Formula  Space group  Case  Theory  Remark  Result  measured
Tl$_{3}$BiSc$_{2}$Te$_{6}$  C2/m, No. 12  -  r2SCAN+rVV10  -  electron mass (at 13° from [10−1]) 0.29 m_e; electron mass (along b) 0.30 m_e; electron mass (at 19° from [101]) 0.32 m_e  -
ordered CuAlS$_{1.5}$Te$_{0.5}$  C2, No. 5  (100) in-plane biaxial strain of +2.25%  PBEsol  -  volume 20.3 Å³/atom  -
Bi$_{2}$S$_{6}$O$_{21}$  P$\bar{1}$, No. 2  hole transport  HSE06+SOC  The holes are so heavy that they may hop rather than move in bands, which the calculation assumes  highest power factor over relaxation time (300 K) 0.93 ×10¹⁰ W/(m K² s); highest power factor over relaxation time (600 K) 1.6 ×10¹⁰ W/(m K² s); highest power factor over relaxation time (900 K) 2.2 ×10¹⁰ W/(m K² s)  -
CoMnO$_{3}$  C2/m, No. 12  -  HSE06  -  sizes of the largest moments within atomic spheres (Mn) 2.53 μB; sizes of the largest moments within atomic spheres (Co) 2.52 μB  -
Ge$_{2}$S$_{3}$  Pnma, No. 62  -  HSE06  -  calculated band gap 0.99 eV  -
Ta$_{2}$Ni$_{7}$  C2/m, No. 12  -  r2SCAN  -  field gradient Vzz (Ta) -5.79 ×10²¹ V/m²; field gradient's asymmetry (Ta) 0.95; quadrupole coupling size (Ta) 444 MHz; highest NQR line (Ta) 85.9 MHz  -
InTaO4  P4/m  -  r2SCAN  -  volume 15.9 Å³/atom  InTaO4 (P2/c): volume 11.98 Å³/atom (diffraction)
La$_{2}$PtCu$_{3}$Al$_{4}$  P$\bar{4}$m2, No. 115  substitutional Tl impurity at the Al site (site 2 of 3), 1 of 16 replaced  r2SCAN  -  density of states within about 0.4 eV of the Fermi level 0.600 states/eV per atom  -